V₇O₃ (space group C2/m), nonmagnetic calculation / r2SCAN / crystallographic density Dx: 6.37 g/cm^3 / atomisation energy per atom: 5.46 eV atom⁻¹ / Fermi-level density of states: 0.606 per eV per atom
SnZrSe₂Te₂ (space group P2/m) / r2SCAN+rVV10 (remark: doubtful: it includes the strain energy of another functional's geometry) / E_form: -0.8 eV atom⁻¹
K2O (space group P42/mnm) / PBE / magnetization M: 0.0 μB per atom
Si₃C₅ (space group P4̄3m), neutral carbon vacancy (next to 1 C), 32-atom supercell / PBEsol / computed largest energy gap near the Fermi level: 0.994 eV / computed energy of the lowest unoccupied state relative to the highest occupied state: 0.000 eV
OsCoLaB₂ (space group I4̄m2) / r2SCAN / elastic shear modulus: 68 GPa / modulus of elasticity in tension: 175 GPa
ErScIr2Ga4 (space group Amm2), (001) surface / PET-MAD, on structures that it relaxed and DFT didn't (remark: on the Sc side of (001), nearest to Ir and Sc) / machine-learned force field (MLFF) energy of side-by-side CH₄ dissociation products at MLFF-optimized geometries: -0.08 eV
CoNiKSe₂ (space group C222), double counting: fixed, kelvin: 600 / PBEsol+DMFT at 600 K with a fixed double counting, paramagnetic / charge gap of the paramagnetic DMFT solution: 0.0 eV / effective mass enhancement from dynamical mean-field theory: 3.1 / coefficient of the T-linear electronic heat capacity per formula unit in DMFT: 53.7 mJ/(mol K²) / maximum single-axis long-lived local moment of the paramagnetic phase from DMFT: 1.5 μ_B / maximum root-mean-square z component of the instantaneous local moment in DMFT: 1.90 μ_B
Co₂Fe₄Mn (space group R3̄m) / r2SCAN / V/N: 12 Å^3/atom
ZB InP / GW (G₀W₀@PBE) / computed band gap: 1.1 eV [measured: band gap = 1.34 eV (zincblende, 300 K)]
bcc Ba, at 4.5 GPa / PBEsol+SOC / average DOS within approximately ±0.2 eV of the Fermi level: 1.225 states/eV per atom / average electron speed at the Fermi level: 4.302 10⁵ m/s
double perovskite Cs2AgInBr6 (space group Fm-3m) / r2SCAN / computed band gap: 0.7 eV [measured: optical gap = 2.36 eV (powder, diffuse reflectance)]
HgNiBr4 (space group R-3m), element: Ni / PBEsol+U+V (U and V by linear response) / PBEsol+U+V max. site moment: 1.64 μ_B
2H-SiC (space group P63mc), at 2 GPa / r2SCAN / V/N: 10 Å^3/atom [measured: SiC (P63mc) at ambient pressure: volume = 10.34 Å³/atom (diffraction)]
AuLiSb (space group F4̄3m) / anisotropic Eliashberg theory in PBEsol / anisotropic Eliashberg Tc: 0.3 K
KSbS₂ (space group Cc) / r2SCAN / optical dielectric constant calculated with r2SCAN: 6.05
Be₂SrP₂ (space group I4/mmm) / r2SCAN / crystallographic density Dx: 3.31 g/cm^3 / atomisation energy per atom: 4.07 eV atom⁻¹
LuTeI (space group P3m1) / r2SCAN+rVV10 / crystallographic density Dx: 6.62 g/cm^3 / energy relative to the most stable decomposition products: 45 meV/atom / atomisation energy per atom: 4.35 eV atom⁻¹
AlScO₃ perovskite (space group Pnma) / r2SCAN / crystallographic density Dx: 4.29 g/cm^3 / energy relative to the most stable decomposition products: 14 meV/atom / atomisation energy per atom: 6.80 eV atom⁻¹ [measured: density = 4.28 g/cm³ (perovskite)]
VTl₃Se₄ (space group I4̄3m) / r2SCAN / computed band gap: 1.8 eV
FeMnLi₂O₄ (space group P2/m) / r2SCAN+U / V/N: 9 Å^3/atom
CuW (space group P4/nmm) / LDA / V/N: 13 Å^3/atom
Al₂InN₃ (space group P3m1) / PBE / computed Eg (direct): 1.114 eV
W2Ta (space group I4/mmm) / r2SCAN / lowest zone-centre optic mode frequency (negative when imaginary): 162.4 cm^-1 / basal-plane ρe-ph at 300 K: 4.033 μΩ·cm / phonon-limited electrical resistivity ρc at 300 K: 5.013 μΩ·cm / λ: 0.171 / average distance an electron travels between collisions at 300 K: 25.30 nm
CaIrB2 (space group Pnma) / PBEsol / majority-minus-minority spin polarisation of the current: 0.0 %